Computed values

trigonal Ba1 Fe1 Ir1 O6 (P312, trigonal)
functional: r2SCAN+U
remark: without LO-TO splitting
ω_max(Γ): 701 1/cm

B2BrI5 (Pm), at 6 GPa
functional: r2SCAN+D3(BJ)
remark: without LO-TO splitting
ω_max(Γ): 768 1/cm

rhombohedral C1 In1 O1 Y1 (R-3m, rhombohedral)
functional: PBEsol
remark: without LO-TO splitting
ω_max(Γ): 576 1/cm

monoclinic Mn1 O8 V3 (Cm, monoclinic)
functional: r2SCAN+U
remark: without LO-TO splitting
ω_max(Γ): 961 1/cm

cubic Er1 H1 O1 (F-43m, cubic)
functional: PBEsol
remark: without LO-TO splitting
ω_max(Γ): 1049 1/cm

orthorhombic Ca1 La2 O4 (Pnma, orthorhombic)
functional: r2SCAN
remark: has imaginary modes; without LO-TO splitting
ω_max(Γ): 565 1/cm

monoclinic As2 Mg1 Si1 (Cm, monoclinic)
functional: PBEsol
remark: without LO-TO splitting
ω_max(Γ): 420 1/cm

rhombohedral Bi1 Sb1 Ti2 (R-3m, rhombohedral)
functional: PET-OMat-S (machine-learned potential)
remark: without LO-TO splitting
ω_max(Γ): 233 1/cm

HfPt2Au (I4/mmm), +0.5% biaxial strain in the (001) plane
functional: HSE06
remark: without LO-TO splitting
ω_max(Γ): 149 1/cm

tetragonal C4 Mo1 Ta3 (I4/mmm, tetragonal)
functional: PET-OMAD-S (machine-learned potential)
remark: without LO-TO splitting
ω_max(Γ): 660 1/cm

Ti4MoAl3 (P4/mmm)
functional: PBEsol
remark: without LO-TO splitting
ω_max(Γ): 324 1/cm

monoclinic ordered Hg0.5Zn0.5Se0.75Te0.25 (Cm, monoclinic), -1.2% isotropic strain within the (001) plane
functional: Stillinger-Weber (force field)
remark: without LO-TO splitting
ω_max(Γ): 308 1/cm

Sr2FeH6 (Fm-3m)
functional: r2SCAN
remark: without LO-TO splitting
ω_max(Γ): 1649 1/cm

InP (P63/mmc), at 2 GPa
functional: r2SCAN
remark: without LO-TO splitting
ω_max(Γ): 273 1/cm
expt.: InP (zinc blende, F-43m) at ambient pressure: highest zone-centre phonon = 305 cm⁻¹ (single crystal, 300 K, Raman scattering)

orthorhombic Ga6 In1 P7 (Imm2, orthorhombic), +0.8% isotropic strain within the (001) plane
functional: r2SCAN
remark: without LO-TO splitting
ω_max(Γ): 383 1/cm

Cs4ZnP2 (R-3m), +0.8% biaxial strain in the (0001) plane
functional: PBEsol
remark: without LO-TO splitting
ω_max(Γ): 409 1/cm

monoclinic Cu1 Pt1 Zn3 (C2/c, monoclinic)
functional: PET-OMat-S (machine-learned potential)
remark: without LO-TO splitting
ω_max(Γ): 211 1/cm

orthorhombic Cd1 Hg2 Se2 Te1 (Imm2, orthorhombic), at the lattice parameters of MgHg2Se2Te
functional: PBEsol
remark: without LO-TO splitting
ω_max(Γ): 185 1/cm

tetragonal Al1 Ge1 Zr4 (I422, tetragonal)
functional: PBEsol
remark: without LO-TO splitting
ω_max(Γ): 326 1/cm

orthorhombic Al1 Ca1 Ga1 Se4 (Ama2, orthorhombic)
functional: PBEsol
remark: without LO-TO splitting
ω_max(Γ): 387 1/cm

half-Heusler TiPtSn (F-43m, cubic)
functional: r2SCAN
remark: without LO-TO splitting
ω_max(Γ): 217 1/cm

orthorhombic Mg1 O5 Zr2 (Cmcm, orthorhombic)
functional: r2SCAN
remark: without LO-TO splitting
ω_max(Γ): 728 1/cm

rhombohedral Cr1 F6 Pb1 (R-3, rhombohedral), at the lattice parameters of PbMoF6
functional: PBEsol
remark: without LO-TO splitting
ω_max(Γ): 599 1/cm

tetragonal Co1 Fe1 Ni2 (P4/mmm, tetragonal), -1% isotropic strain within the (001) plane
functional: HSE06
remark: without LO-TO splitting
ω_max(Γ): 301 1/cm